Calculated properties

GaAl2N3 (P3m1), P3m1 order with 17% unlike pairs by HSE06@PBE => calculated minimum direct band gap 4.473 eV; vs measured: GaAl2N3 (alloy, P63mc): band gap = 4.87 eV (film, optical transmittance and reflectance)
Fe4NaS4 (Cmmm) by r2SCAN+rVV10 => crystal density 3.54 g/cc, formation energy ΔE_cp relative to the most competing phases 35 meV/atom, cohesive energy E_c 4.30 eV atom⁻¹